Computed values

compound & symmetry & system & theory & V/N [A^3/atom] & observed \\
\hline
ZnSiN2 & I-42d & -1% biaxial strain in the (110) plane & GGA-PBEsol & 10.1 & - \\
C6Al2Cl10N2S4 & P-1 & at 6 GPa & r2SCAN+rVV10 & 17.2 & C6Al2Cl10N2S4 (P-1) at ambient pressure: volume 22.63 Å³/atom (293 K, diffraction) \\
ErVO3 & Pnma & - & r2SCAN+U & 11.0 & - \\
TaFeRh2 & P4/mmm & - & r²SCAN & 14.2 & - \\
Zr2PdGa & Amm2 & - & r²SCAN & 19.1 & - \\
Y2Ni2IBr & P3m1 & - & r2SCAN+rVV10 & 25.0 & - \\
NaBaAlS3 & Pnma & - & r²SCAN & 25.1 & volume 24.80 Å³/atom (296 K, diffraction) \\
Hf4N3 & R-3m & - & r²SCAN & 13.2 & - \\
CsKSc2Te4 & C2/m & - & r²SCAN & 34.7 & - \\
Sc3Ni2IrSn3 & P-62m & - & r²SCAN & 18.2 & - \\
Dy2PdZn16 & R3m & - & r²SCAN & 15.4 & - \\
TlAgInBr5 & C2/c & - & r2SCAN+rVV10 & 33.3 & - \\
In2BP3O12 & P63/m & - & AM05 & 12.9 & volume 12.42 Å³/atom (293 K, diffraction) \\
Ta2Mo2GaB4 & Immm & - & r²SCAN & 11.2 & - \\
ScCdNi4 & F-43m & +2% uniaxial strain along [001] & GGA-PBEsol & 13.1 & - \\
Mg6S5Se & P-3m1 & - & MACE-MPA-0 (machine-learned potential) & 18.2 & - \\
CsKCdI4 & P21/m & - & r2SCAN+rVV10 & 45.2 & - \\
Mg6Rh2Pt & P-3m1 & -1% biaxial strain in the (0001) plane & r²SCAN & 16.4 & - \\
CoPd5Ge3 & Amm2 & no spin & r²SCAN & 14.8 & - \\
WTiS4 & P-6m2 & - & LDA & 17.3 & - \\
GaAl2N3 & P3m1 & - & r²SCAN & 10.7 & - \\
CsRbAlInO4 & P2/m & - & GGA-PBEsol & 14.6 & - \\
Pr2Be2GeO7 & P-421m & - & r²SCAN & 11.9 & volume 11.87 Å³/atom (diffraction) \\
MgNbVO2F8 & Cm & - & LDA & 14.0 & - \\
AlZrTaO6 & P42nm & - & r2SCAN+D3(BJ)-ATM & 11.1 & - \\
Ag3(AsF6)F2 & C222 & - & r2SCAN+rVV10 & 15.7 & - \\
Sc4Pd5In & P4/mmm & - & r2SCAN+SOC & 17.8 & - \\
GdCuSTe & R-3m & - & GGA-PBEsol & 23.1 & - \\
CuMg14NiO16 & P4/mmm & - & r2SCAN+U & 9.3 & - \\
rock-salt YSe & Fm-3m & - & r²SCAN & 23.9 & volume 23.19 Å³/atom (diffraction) \\
Cu3Au-type TaIr3 & - & at 2 GPa & rSCAN & 14.8 & TaIr3 (Pm-3m) at ambient pressure: volume 14.67 Å³/atom (diffraction) \\
Y2Sc2InN5 & Immm & - & GGA-PBEsol & 12.8 & - \\